When L21 Au2HfIn is calculated with r2SCAN, the atomic volume is 19.1 Å³ per atom. Experiment gives it a volume of 17.28 Å³/atom (diffraction).
We ran PBE on NiAs-type molybdenum mononitride (-1.5% uniaxial strain along [0001]) and found that its atomic volume is 10.0 Å³ per atom. Experimentally, unstrained MoN (P63mc) has a volume of 10.01 Å³/atom (diffraction).
We ran r2SCAN on the thallium titanium chloride Tl2TiCl5 in Cmmm, #65 and found that its atomic volume is 29.9 Å³ per atom.
We ran PBEsol on TiRu2Ga in P4/mmm (on the lattice of TiRu2Al) and found that its in-plane ρλ product is 11.85 10⁻¹⁶ Ω m² and its product of resistivity and electron mean free path along the c direction is 7.619 10⁻¹⁶ Ω m².
When elpasolite CLYC is calculated with r2SCAN, the calculated density is 3.30 g/cm^3 and the E_coh per atom is 3.95 eV atom⁻¹. In experiments on it, the density is 3.31 g/cm³.
When B2 IrAl in Pm-3m, #221 is calculated with r2SCAN, the magnetic moment per atom is 0.00 Bohr magnetons per atom.
We ran TPSS on the tungsten aluminum nitride WAlN2 in P3m1, #156 and found that its calculated energy gap is 0.00 eV.
We ran PBEsol on the thallium telluride TlTe2 in P-3m1, #164 and found that its calculated density is 8.31 g/cm^3 and its DOS at E_F is 0.61 per eV per atom.